| Compound | Symmetry | System | Theory | Remark | Result | measured |
|---|---|---|---|---|---|---|
| C14H18O10S2 | P-1 | - | r2SCAN+rVV10 | - | distance to the next valence band 0.12 eV | - |
| (0001)-oriented hexagonal GaPtFe surface | #194 | - | r2SCAN | - | surface energy 1.15 J/m² | - |
| triclinic AuAg$_3$Se$_3$ | #2 | - | r2SCAN | - | electrons per atom (filled shells, Ag 4d) 9.7; band centre from the Fermi level (filled shells, Ag 4d) -4.16 eV; electrons per atom (filled shells, Au 5d) 9.5; band centre from the Fermi level (filled shells, Au 5d) -3.82 eV; electrons per atom (filled shells, Se 4p) 4.6; band centre from the Fermi level (filled shells, Se 4p) -3.05 eV | - |
| trigonal YSiBO$_5$ | #152 | - | r2SCAN | - | electrons per atom (filled shells, Y 4d) 1.0; band centre from the valence band top (filled shells, Y 4d) -3.55 eV; electrons per atom (filled shells, Si 3p) 0.9; band centre from the valence band top (filled shells, Si 3p) -4.92 eV; electrons per atom (filled shells, B 2p) 1.1; band centre from the valence band top (filled shells, B 2p) -6.44 eV | - |
| Fe1.5Rh0.5O3 | R-3c | random alloy | r2SCAN+U | - | mean sizes of spin moments in atomic spheres (Fe) 3.88 μB; mean sizes of spin moments in atomic spheres (Rh) 0.07 μB; mean sizes of spin moments in atomic spheres (O) 0.06 μB | - |
| (100)-oriented cubic KCs$_2$As surface | #216 | - | r2SCAN | - | work function 1.56 eV | - |
| HfWMn2 | P4/mmm | - | r2SCAN | - | interband ε2 (3 eV) 29; interband ε2 (5 eV) 14 | - |
| CaY2Au3In3 | Amm2 | - | r2SCAN | - | interband ε2 (3 eV) 15; interband ε2 (5 eV) 5.2 | - |
| ZrSi2 on GaP(110) | - | - | r2SCAN | - | interface energy 0.557 J/m² | - |
| monoclinic NbMnO$_3$F | #11 | - | r2SCAN+U | - | energy above hull 35 meV/atom; density 4.61 g/cm³ | - |
| CsCu4S3 | P4/mmm | - | r2SCAN | - | shear modulus 23.4 GPa; Young's modulus 60.9 GPa; Poisson ratio 0.30; density 5.31 g/cm³; hydrostatic bulk modulus 50.5 GPa; universal anisotropy index 0.68 | - |
| tetragonal Ga$_2$GeTe$_4$ | #121 | - | r2SCAN+rVV10 | - | interband onset 0.85 eV; sunlight absorbed by an opaque piece 64 %; daylight through a 10 nm film 43 %; width of hyperbolic range 0.00 eV; mean interband ε2 from 800 to 2500 nm 4.4 | - |
| Na3Y4AgSe6S2 | P3m1 | - | the study of doping limits (r2SCAN, against HSE06's band edges) | - | n-type doping limit below the conduction-band bottom 1.13 eV; p-type doping limit above the valence-band top 0.71 eV; lower doping limit 0.71 eV | - |
| monoclinic ZrY$_2$Cs$_3$Te$_6$ | #12 | - | r2SCAN+rVV10 | - | net moment 0.00 μB per atom | - |
| MgZnTe2 | P-4m2 | -1.5% biaxial strain in the (001) plane | HSE06 | - | calculated smallest direct gap 2.634 eV | - |
| tetragonal scheelite VBiO$_4$ | - | $\mathrm{O_{i}}$ center, in the growth that favours it most | r2SCAN with HSE06 band edges | further charges may be stable | formation energy with Fermi level at valence band top (charge +2) 1.08 eV; formation energy with Fermi level at valence band top (charge +1) 1.89 eV; formation energy with Fermi level at valence band top (charge 0) 2.65 eV; formation energy with Fermi level at valence band top (charge -2) 5.82 eV | - |
| CuCo2S4 | Fd-3m | - | r2SCAN | - | plasma energy 2.6 eV; root mean square Fermi speed 0.24 ×10⁶ m/s; coupling weighted logarithmic mean phonon energy 22 meV; coupling weighted root mean square phonon energy 28 meV; lambda times mean square phonon energy 430 meV²; phonon energy below which half of lambda lies 24 meV | - |
| triclinic MnPO$_4$F | #2 | - | r2SCAN+U | - | bulk over shear modulus 1.39; longitudinal sound speed 6.64 km/s; transverse sound speed 4.02 km/s; mean sound speed 4.44 km/s; Debye temperature 592 K; minimum lattice thermal conductivity 1.6 W/(m K) | - |
| Sr2MgAg3Ge4 | P-4m2 | - | r2SCAN | - | field gradient Vzz (Sr) 3.09 ×10²¹ V/m²; field gradient's asymmetry (Sr) 0.08; quadrupole coupling size (Sr) 22.8 MHz; highest NQR line (Sr) 3.79 MHz; field gradient Vzz (Mg) -0.44 ×10²¹ V/m²; field gradient's asymmetry (Mg) 0.00 | - |
| tetragonal ZnS | #136 | - | HSEsol | - | calculated least direct gap 3.43 eV; density 3.99 g/cm³; energy above competing phases 51 meV/atom | ZnS (wurtzite, P63mc): density = 4.11 g/cm³ (300 K); ZnS (β, zincblende, F-43m): band gap = 3.84 eV |
| monoclinic UY$_5$N$_6$ | #12 | - | r2SCAN | - | volume 14.5 Å³ per atom | - |
| zircon-type HfSiO$_4$ | - | at 5 GPa | PBEsol | - | lowest optical phonon at the zone centre (negative if imaginary) 117.9 cm⁻¹; mean lattice thermal conductivity at 300 K 22.19 W/(m K); lattice thermal conductivity across the c axis at 300 K 22.18 W/(m K); lattice thermal conductivity along the c axis at 300 K 22.20 W/(m K); mean lattice thermal conductivity at 300 K with a single isotope of each element 22.33 W/(m K) | HfSiO4 (I41/amd) at ambient pressure: thermal conductivity = 13.3 W/(m K) (polycrystal, 97.6% dense, 303 K, laser flash and hot disk), thermal conductivity = 11 W/(m K) (polycrystal, 295 K) |
| tetragonal Ag$_2$NbHfGe$_4$ | #99 | - | r2SCAN | - | mean interband ε2 from 800 to 2500 nm 36 | - |
| triclinic C$_{12}$H$_2$AgBr$_2$N$_4$ | #2 | - | HSE06 with spin–orbit coupling | - | undoped carriers of each sign (300 K) 3.8e+15 per cm³; undoped carriers of each sign (600 K) 2.4e+18 per cm³; undoped carriers of each sign (900 K) 2.4e+19 per cm³ | - |
| Cs3DyY2Se6 | C2/m | - | r2SCAN+rVV10 | - | electron density of states mass 1.2 m_e; effective density of conduction states at 300 K 3.2e+19 per cm³; distance to the next conduction band 0.47 eV; hole mass 0.79 m_e; hole density of states mass 1.5 m_e; effective density of valence states at 300 K 4.5e+19 per cm³ | - |
| (310)-oriented tetragonal Be$_2$Ta$_3$ surface | #127 | - | r2SCAN | - | work function 4.24 eV | - |
| 6H-SiC | P63mc | holes | HSE06 with spin–orbit coupling | - | highest power factor over relaxation time (300 K) 12 ×10¹⁰ W/(m K² s) | - |
| (100)-oriented orthorhombic AlPtCa surface | #62 | Ca termination above Al | r2SCAN | - | surface energy 1.14 J/m² | - |
| Bi2O2(SO3) | Aem2 | - | HSE06 | - | calculated band gap 3.95 eV | - |
| Y3Au2Sn4 | C2/m | - | r2SCAN | - | bulk modulus 68 GPa | - |
| cubic Rh$_7$Mg$_4$Sb$_6$ | #229 | - | r2SCAN | - | interband ε2 (0.5 eV) 27; interband ε2 (0.75 eV) 31; interband ε2 (1 eV) 29; interband ε2 (1.25 eV) 24; interband ε2 (1.5 eV) 23; interband ε2 (2 eV) 25 | - |
| tetragonal Al$_2$InAuBa | #107 | - | r2SCAN | - | mean Bader charge (Ba) 1.24 e; mean Bader charge (Au) -2.36 e; mean Bader charge (In) -0.88 e; mean Bader charge (Al) 1.00 e | - |